Simulation summary

formula	space group	system	functional	remark	result	experiment
CeRhPbH2	P6_3/mmc	-	r²SCAN	-	states at Fermi level with spin-orbit coupling 0.61 per eV per atom	-
HfTaIn4	P4/mmm	-	HSE06	-	formation energy -0.04 eV per atom	-
Sr5Ge3	I4/mcm	-	HSE06 with spin–orbit coupling	-	undoped Seebeck coefficient with scattering by density of states (300 K) -74 μV/K; undoped Seebeck coefficient with scattering by density of states (600 K) -29 μV/K; undoped Seebeck coefficient with scattering by density of states (900 K) -26 μV/K	-
La2NiPdAs2	P-6m2	-	r²SCAN	-	resistivity times mean free path along worst axis 152 ×10⁻¹⁶ Ω m²	-
CuV(PO4)2	P2_1/m	-	r²SCAN	-	highest phonon frequency 1246 cm-1; highest longitudinal phonon frequency at gamma 1244 cm-1; mean phonon frequency 493 cm-1; Debye temperature of the mean phonon frequency 947 K; widest phonon gap 139 cm-1; zero point energy 91.8 meV/atom	-
Sc5TaC4	C2/m	-	r²SCAN	-	bulk modulus 132 GPa	-
Mg2Sn2AsP3	C2	-	r2SCAN with spin–orbit coupling	-	undoped conductivity over relaxation time (900 K) 0.00028 ×10¹⁸ per Ω m s	-
TiPtGe(100)/lead sulfide (100)	-	-	r2SCAN+rVV10 with HSE06 band edges	-	valence offset (film less substrate) 0.34 eV	-
K2LiScCl6	I4/m	(100) surface, 6.9 Å film	HSE06	-	surface ionization energy 7.33 eV	-
C9H11AlN2	C2/m	-	r2SCAN+rVV10	-	electron effective mass 9.50 electron masses	-
ordered TaW2.5Mo0.5	Pbam	-	r²SCAN	-	density of states within about 0.4 eV of the Fermi level 0.398 states/eV per atom	-
ScTh2N3Se	R3m	-	r²SCAN	-	density 8.34 g/cm³; energy above competing phases 309 meV/atom; cohesive energy 6.57 eV/atom	-
Hf3Fe2Au	P4/mmm	-	r²SCAN	-	calculated band gap 0.00 eV	-
Ti2Co	Cmcm	-	r²SCAN	-	colour CIELAB (L*) 78; colour CIELAB (a*) 0.00; colour CIELAB (b*) -1; colour CIELAB (C*) 1	-
Rb2Ag2SnTe4	Fmm2	-	r2SCAN+rVV10	-	distance to the next valence band 0.30 eV	-
In6ReO12	R-3	-	r2SCAN and HSE06	-	highest polar longitudinal frequency 707 cm-1	-
BaY2Te4	Pnma	-	r2SCAN+rVV10 and r2SCAN	-	electron Frohlich coupling 1.19; electron polaron binding 26 meV; electron polaron mass 0.56 m_e; hole Frohlich coupling 1.37; hole polaron binding 30 meV; hole polaron mass 0.75 m_e	-
Zn2TaN3	Cmc2_1	-	r²SCAN	signs depend on the cell's orientation	piezoelectric stress coefficient (e15) -0.14 C/m²; piezoelectric stress coefficient (e24) -0.26 C/m²; piezoelectric stress coefficient (e31) -0.04 C/m²; piezoelectric stress coefficient (e32) -0.37 C/m²; piezoelectric stress coefficient (e33) 0.75 C/m²	-
ytterbium disilicide (11-20) on an indium monoselenide (0001) (P-6m2) substrate	-	-	r2SCAN+rVV10	this method failed a lab check: work of separation	work of separation 0.49 J/m²	-
Hf2Zr3TiN6	C2/m	-	r²SCAN	-	states at the Fermi level 0.34 per eV per atom	-
Sr2H2S	P-3m1	-	r²SCAN	-	formation energy -1.36 eV per atom	-
ordered Sb2Se0.5Te2.5	C2/m	-	PET-OMat-S (machine-learned potential)	-	lowest optical phonon at the zone centre (negative if imaginary) -49.18 cm⁻¹	-
α-Zr2N2S	-	-	r²SCAN	-	volume 14.6 Å³ per atom	volume 14.43 Å³/atom (diffraction)
Ca2Pt9Ga6	P6/mmm	-	r²SCAN	-	states at the Fermi level per eV per atom of its element (Ca 3d) 0.14; states at the Fermi level per eV per atom of its element (Pt 5d) 0.25; states at the Fermi level per eV per atom of its element (Ga 4s) 0.059; states at the Fermi level per eV per atom of its element (Ga 4p) 0.36	-
BaPt(AsO4)2	P-3	-	r²SCAN	-	quadrupole coupling size (As) 45.9 MHz; highest NQR line (As) 22.9 MHz	-
V3NiAl	P2_1/m	-	r²SCAN	-	bulk modulus 161 GPa	-
Ca2ZnGa3	Fmmm	-	r²SCAN	-	nearest neighbours (Zn–Ga) 2.52 Å; nearest neighbours (Ga–Ga) 2.54 Å; nearest neighbours (Ca–Zn) 3.17 Å; nearest neighbours (Ca–Ga) 3.18 Å	-
Sc2Ru4GaSn	P4/mmm	-	PBEsol	-	density of states within about 0.2 eV of the Fermi level 1.109 states/eV per atom	-
HfCoNiSi3	R3m	(0001) in-plane biaxial strain of +0.5%	PBEsol	-	density of states within about 0.2 eV of the Fermi level 0.357 states/eV per atom; energy relative to the unstrained cell 0.566 meV/atom; mean in-plane stress, positive in tension 1.321 GPa	-
CdI2-type VCl2	P-3m1	-	r2SCAN+U+rVV10	-	spin moment of V 2.47 μB	-
Mg30NiVO32	P4/mmm	T = 300 K	r2SCAN+U	-	lattice thermal conductivity (a) 35 W/(m K); lattice thermal conductivity (b) 35 W/(m K); lattice thermal conductivity (c) 34 W/(m K)	-
La2HfO5	Pnma	-	r²SCAN	-	electron effective mass 0.62 electron masses	-